{"formula": "V3Ni12Al", "sg": "P4/mmm", "xc": "r²SCAN", "density of states at the Fermi level [per eV per atom]": 0.75}
{"formula": "BaTiSe3", "sg": "P63/mmc", "case": "under uniaxial strain of -1% in the [0001] direction", "xc": "rMS-RPBEl", "theoretical bandgap [eV]": 0.00, "expt.": "unstrained BaTiSe3 (P63/mmc): band gap 0.2 eV (polarised FTIR transmission)"}
{"formula": "Nb14WZn", "sg": "P4/mmm", "case": "neutral W-on-Nb antisite (site 2 of 5), 32-atom cell", "xc": "HISS", "density of states N(E) averaged over approximately EF ± 0.4 eV [states/eV per atom]": 0.828}
{"formula": "LiBa2Zr(PO4)3", "sg": "P63", "xc": "r²SCAN", "formation energy from the elements [eV atom⁻¹]": -3.01}
{"formula": "HgCdSnS4", "sg": "Imma", "xc": "r2SCAN+rVV10", "formation energy from the elements [eV atom⁻¹]": -0.49}
{"formula": "K2Li2NpO4", "sg": "C2/m", "xc": "r²SCAN", "formation energy from the elements [eV atom⁻¹]": -2.39}
{"formula": "Cr2RhIr5", "sg": "Amm2", "xc": "r²SCAN", "η of the EFG at Rh": 0.96}
{"formula": "(1 1 -1) ScSbO4 surface", "sg": "P2/c", "xc": "r²SCAN", "surface energy σ [J/m2]": 1.21}